Simulation summary

Crystal & Space group & Case & Theory & Remark & Result & lab value \\
\hline
In$_{3}$Rh & P4$_{2}$/mnm & at a temperature of 300 K & r2SCAN meta-GGA & metallic, and in good metals electrons carry most of the heat; the lattice part leaves out scattering by electrons, so may be too high & carrier thermal conductivity at 300 K according to the Wiedemann–Franz law 10 W m⁻¹ K⁻¹; lattice component of thermal conductivity (κ$_{l}$) 1.1 W m⁻¹ K⁻¹; lattice thermal conductivity without isotope scattering 1.1 W m⁻¹ K⁻¹; phonon thermal conductivity for a grain size of 100 nm 0.92 W m⁻¹ K⁻¹; thermal diffusivity of the lattice 0.59 mm²/s; constant-volume volumetric heat capacity ρc_v 1.81 MJ/(m³ K); heat-capacity-weighted relative anharmonic linewidth (% of phonon frequency) 4.4 & - \\
Cu2Sb-type AlGeMn & P4/nmm & at a temperature of 300 K & r2SCAN meta-GGA & metallic, and in good metals electrons carry most of the heat; the lattice part leaves out scattering by electrons, so may be too high & PBEsol Wiedemann-Franz electronic thermal conductivity κ$_{el}$ at 300 K 17 W m⁻¹ K⁻¹; κ$_{L}$ along a 11 W m⁻¹ K⁻¹; lattice thermal conductivity along the b axis 11 W m⁻¹ K⁻¹; lattice thermal conductivity along [001] 10 W m⁻¹ K⁻¹ & - \\
Nb4CoP & P4/mcc & - & r2SCAN meta-GGA & metallic, and in good metals electrons carry most of the heat & carrier thermal conductivity at 300 K according to the Wiedemann–Franz law 6.4 W m⁻¹ K⁻¹; bulk modulus divided by modulus of rigidity 1.87; longitudinal acoustic velocity 6.54 km s⁻¹; transverse sound velocity 3.65 km s⁻¹; mean sound speed 4.06 km s⁻¹; Debye characteristic temperature 484 K; minimum lattice thermal conductivity 1.2 W m⁻¹ K⁻¹ & - \\
Al$_{3}$Co & Cmcm & - & r2SCAN meta-GGA & metallic, and in good metals electrons carry most of the heat & carrier thermal conductivity at 300 K according to the Wiedemann–Franz law 50 W m⁻¹ K⁻¹; bulk modulus divided by modulus of rigidity 1.48; longitudinal acoustic velocity 7.52 km s⁻¹; transverse sound velocity 4.48 km s⁻¹; mean sound speed 4.96 km s⁻¹; Debye characteristic temperature 618 K; minimum lattice thermal conductivity 1.6 W m⁻¹ K⁻¹ & - \\
LaRh$_{2}$Sn$_{2}$ & P4/nmm & - & r2SCAN meta-GGA & metallic, and in good metals electrons carry most of the heat & carrier thermal conductivity at 300 K according to the Wiedemann–Franz law 18 W m⁻¹ K⁻¹; bulk modulus divided by modulus of rigidity 3.67; longitudinal acoustic velocity 4.29 km s⁻¹; transverse sound velocity 1.92 km s⁻¹; mean sound speed 2.16 km s⁻¹; Debye characteristic temperature 230 K; minimum lattice thermal conductivity 0.58 W m⁻¹ K⁻¹ & - \\
Cu$_{3}$Mn & Pm-3m & - & r2SCAN meta-GGA & metallic, and in good metals electrons carry most of the heat & PBEsol Wiedemann-Franz electronic thermal conductivity κ$_{el}$ at 300 K 49 W m⁻¹ K⁻¹; bulk modulus divided by modulus of rigidity 2.55; longitudinal acoustic velocity 5.02 km s⁻¹; transverse sound velocity 2.55 km s⁻¹; mean sound speed 2.86 km s⁻¹; Debye characteristic temperature 367 K; minimum lattice thermal conductivity 1.1 W m⁻¹ K⁻¹ & - \\
BCaRh$_{2}$Zn$_{2}$ & P4/mmm & - & r2SCAN meta-GGA & metallic, and in good metals electrons carry most of the heat & carrier thermal conductivity at 300 K according to the Wiedemann–Franz law 32 W m⁻¹ K⁻¹; bulk modulus divided by modulus of rigidity 1.80; longitudinal acoustic velocity 5.64 km s⁻¹; transverse sound velocity 3.18 km s⁻¹; mean sound speed 3.54 km s⁻¹; Debye characteristic temperature 421 K; minimum lattice thermal conductivity 1.1 W m⁻¹ K⁻¹ & - \\
BaCu2As2 & I4/mmm & - & r2SCAN meta-GGA & metallic, and in good metals electrons carry most of the heat & carrier thermal conductivity at 300 K according to the Wiedemann–Franz law 15 W m⁻¹ K⁻¹; bulk modulus divided by modulus of rigidity 2.15; longitudinal acoustic velocity 3.93 km s⁻¹; transverse sound velocity 2.10 km s⁻¹; mean sound speed 2.35 km s⁻¹; Debye characteristic temperature 254 K; minimum lattice thermal conductivity 0.60 W m⁻¹ K⁻¹ & - \\
tetragonal Ge$_{3}$Nb$_{5}$ & - & at a temperature of 300 K & r2SCAN meta-GGA & metallic, and in good metals electrons carry most of the heat; the lattice part leaves out scattering by electrons, so may be too high & carrier thermal conductivity at 300 K according to the Wiedemann–Franz law 21 W m⁻¹ K⁻¹; lattice component of thermal conductivity (κ$_{l}$) 9.3 W m⁻¹ K⁻¹; lattice thermal conductivity without isotope scattering 9.6 W m⁻¹ K⁻¹; phonon thermal conductivity for a grain size of 100 nm 6.4 W m⁻¹ K⁻¹; thermal diffusivity of the lattice 4.0 mm²/s; constant-volume volumetric heat capacity ρc_v 2.32 MJ/(m³ K); heat-capacity-weighted relative anharmonic linewidth (% of phonon frequency) 0.46 & - \\
Mg$_{2}$Pd & Fd-3m & - & r2SCAN meta-GGA & metallic, and in good metals electrons carry most of the heat & carrier thermal conductivity at 300 K according to the Wiedemann–Franz law 44 W m⁻¹ K⁻¹; bulk modulus divided by modulus of rigidity 2.36; longitudinal acoustic velocity 4.97 km s⁻¹; transverse sound velocity 2.59 km s⁻¹; mean sound speed 2.89 km s⁻¹; Debye characteristic temperature 328 K; minimum lattice thermal conductivity 0.82 W m⁻¹ K⁻¹ & - \\
SiTaTi & Fddd & - & r2SCAN meta-GGA & metallic, and in good metals electrons carry most of the heat & carrier thermal conductivity at 300 K according to the Wiedemann–Franz law 18 W m⁻¹ K⁻¹; bulk modulus divided by modulus of rigidity 1.50; longitudinal acoustic velocity 6.31 km s⁻¹; transverse sound velocity 3.75 km s⁻¹; mean sound speed 4.15 km s⁻¹; Debye characteristic temperature 493 K; minimum lattice thermal conductivity 1.2 W m⁻¹ K⁻¹ & - \\
4H-Ag & - & at a temperature of 300 K & r2SCAN meta-GGA & metallic, and in good metals electrons carry most of the heat; the lattice part leaves out scattering by electrons, so may be too high & carrier thermal conductivity at 300 K according to the Wiedemann–Franz law 380 W m⁻¹ K⁻¹; lattice component of thermal conductivity (κ$_{l}$) 3.0 W m⁻¹ K⁻¹; lattice thermal conductivity without isotope scattering 3.0 W m⁻¹ K⁻¹; phonon thermal conductivity for a grain size of 100 nm 2.7 W m⁻¹ K⁻¹; thermal diffusivity of the lattice 1.3 mm²/s; constant-volume volumetric heat capacity ρc_v 2.34 MJ/(m³ K); heat-capacity-weighted relative anharmonic linewidth (% of phonon frequency) 3.5 & Ag (Fm-3m): thermal conductivity 419 W/(m K) (293 K) \\
TiMoP2 & P-3m1 & - & r2SCAN meta-GGA & metallic, and in good metals electrons carry most of the heat & PBEsol Wiedemann-Franz electronic thermal conductivity κ$_{el}$ at 300 K 25 W m⁻¹ K⁻¹; bulk modulus divided by modulus of rigidity 1.47; longitudinal acoustic velocity 7.67 km s⁻¹; transverse sound velocity 4.58 km s⁻¹; mean sound speed 5.07 km s⁻¹; Debye characteristic temperature 615 K; minimum lattice thermal conductivity 1.6 W m⁻¹ K⁻¹ & - \\
C$_{5}$Nb$_{2}$Ta$_{4}$ & C2/m & - & r2SCAN meta-GGA & metallic, and in good metals electrons carry most of the heat & carrier thermal conductivity at 300 K according to the Wiedemann–Franz law 21 W m⁻¹ K⁻¹; bulk modulus divided by modulus of rigidity 1.52; longitudinal acoustic velocity 6.48 km s⁻¹; transverse sound velocity 3.83 km s⁻¹; mean sound speed 4.25 km s⁻¹; Debye characteristic temperature 552 K; minimum lattice thermal conductivity 1.5 W m⁻¹ K⁻¹ & - \\
ZrPdAg & I4mm & - & r2SCAN meta-GGA & metallic, and in good metals electrons carry most of the heat & PBEsol Wiedemann-Franz electronic thermal conductivity κ$_{el}$ at 300 K 41 W m⁻¹ K⁻¹; bulk modulus divided by modulus of rigidity 2.76; longitudinal acoustic velocity 4.74 km s⁻¹; transverse sound velocity 2.35 km s⁻¹; mean sound speed 2.63 km s⁻¹; Debye characteristic temperature 299 K; minimum lattice thermal conductivity 0.77 W m⁻¹ K⁻¹ & - \\
GaPd$_{4}$SnZn$_{2}$ & P4/mmm & - & r2SCAN meta-GGA & metallic, and in good metals electrons carry most of the heat & PBEsol Wiedemann-Franz electronic thermal conductivity κ$_{el}$ at 300 K 44 W m⁻¹ K⁻¹; bulk modulus divided by modulus of rigidity 4.49; longitudinal acoustic velocity 4.39 km s⁻¹; transverse sound velocity 1.82 km s⁻¹; mean sound speed 2.06 km s⁻¹; Debye characteristic temperature 248 K; minimum lattice thermal conductivity 0.73 W m⁻¹ K⁻¹ & - \\
AsBiHf$_{4}$P$_{2}$ & P-6m2 & - & r2SCAN meta-GGA & metallic, and in good metals electrons carry most of the heat & carrier thermal conductivity at 300 K according to the Wiedemann–Franz law 21 W m⁻¹ K⁻¹; bulk modulus divided by modulus of rigidity 1.70; longitudinal acoustic velocity 4.62 km s⁻¹; transverse sound velocity 2.65 km s⁻¹; mean sound speed 2.95 km s⁻¹; Debye characteristic temperature 324 K; minimum lattice thermal conductivity 0.75 W m⁻¹ K⁻¹ & - \\
Sc2HfGa5 & I4mm & - & r2SCAN meta-GGA & metallic, and in good metals electrons carry most of the heat & carrier thermal conductivity at 300 K according to the Wiedemann–Franz law 17 W m⁻¹ K⁻¹; bulk modulus divided by modulus of rigidity 2.56; longitudinal acoustic velocity 4.51 km s⁻¹; transverse sound velocity 2.29 km s⁻¹; mean sound speed 2.56 km s⁻¹; Debye characteristic temperature 292 K; minimum lattice thermal conductivity 0.74 W m⁻¹ K⁻¹ & - \\
AlB2-type NbB2 & P6/mmm & at 300 K & r2SCAN meta-GGA & metallic, and in good metals electrons carry most of the heat; the lattice part leaves out scattering by electrons, so may be too high & carrier thermal conductivity at 300 K according to the Wiedemann–Franz law 74 W m⁻¹ K⁻¹; lattice component of thermal conductivity (κ$_{l}$) 83 W m⁻¹ K⁻¹; lattice thermal conductivity without isotope scattering 88 W m⁻¹ K⁻¹; phonon thermal conductivity for a grain size of 100 nm 35 W m⁻¹ K⁻¹; thermal diffusivity of the lattice 28 mm²/s; constant-volume volumetric heat capacity ρc_v 2.93 MJ/(m³ K); heat-capacity-weighted relative anharmonic linewidth (% of phonon frequency) 0.36 & thermal conductivity 17 W/(m K) (296 K) \\
Ta3Si & P42/n & at 300 K & r2SCAN meta-GGA & metallic, and in good metals electrons carry most of the heat; the lattice part leaves out scattering by electrons, so may be too high & PBEsol Wiedemann-Franz electronic thermal conductivity κ$_{el}$ at 300 K 5.5 W m⁻¹ K⁻¹; lattice component of thermal conductivity (κ$_{l}$) 12 W m⁻¹ K⁻¹; lattice thermal conductivity without isotope scattering 12 W m⁻¹ K⁻¹; phonon thermal conductivity for a grain size of 100 nm 6.6 W m⁻¹ K⁻¹; thermal diffusivity of the lattice 5.2 mm²/s; constant-volume volumetric heat capacity ρc_v 2.25 MJ/(m³ K); heat-capacity-weighted relative anharmonic linewidth (% of phonon frequency) 0.18 & - \\
La3Te4 & I-43d & - & r²SCAN+rVV10 & metallic, and in good metals electrons carry most of the heat & r²SCAN Wiedemann-Franz electronic thermal conductivity κ$_{el}$ at 300 K 2.8 W m⁻¹ K⁻¹; bulk modulus divided by modulus of rigidity 2.27; longitudinal acoustic velocity 3.64 km s⁻¹; transverse sound velocity 1.92 km s⁻¹; mean sound speed 2.14 km s⁻¹; Debye characteristic temperature 201 K; minimum lattice thermal conductivity 0.41 W m⁻¹ K⁻¹ & Debye temperature 205 K (calorimetric, low-temperature heat capacity) \\
BaGePtZn$_{2}$ & I4mm & - & r2SCAN meta-GGA & metallic, and in good metals electrons carry most of the heat & carrier thermal conductivity at 300 K according to the Wiedemann–Franz law 29 W m⁻¹ K⁻¹; bulk modulus divided by modulus of rigidity 2.57; longitudinal acoustic velocity 3.66 km s⁻¹; transverse sound velocity 1.85 km s⁻¹; mean sound speed 2.07 km s⁻¹; Debye characteristic temperature 223 K; minimum lattice thermal conductivity 0.53 W m⁻¹ K⁻¹ & - \\
GaMnNi$_{2}$ & I4/mmm & - & r2SCAN meta-GGA & metallic, and in good metals electrons carry most of the heat & PBEsol Wiedemann-Franz electronic thermal conductivity κ$_{el}$ at 300 K 99 W m⁻¹ K⁻¹; bulk modulus divided by modulus of rigidity 2.39; longitudinal acoustic velocity 5.55 km s⁻¹; transverse sound velocity 2.88 km s⁻¹; mean sound speed 3.22 km s⁻¹; Debye characteristic temperature 419 K; minimum lattice thermal conductivity 1.2 W m⁻¹ K⁻¹ & - \\
N$_{3}$OTi$_{4}$ & Pm-3m & - & r2SCAN meta-GGA & metallic, and in good metals electrons carry most of the heat & carrier thermal conductivity at 300 K according to the Wiedemann–Franz law 26 W m⁻¹ K⁻¹; bulk modulus divided by modulus of rigidity 1.60; longitudinal acoustic velocity 9.77 km s⁻¹; transverse sound velocity 5.70 km s⁻¹; mean sound speed 6.32 km s⁻¹; Debye characteristic temperature 889 K; minimum lattice thermal conductivity 2.6 W m⁻¹ K⁻¹ & - \\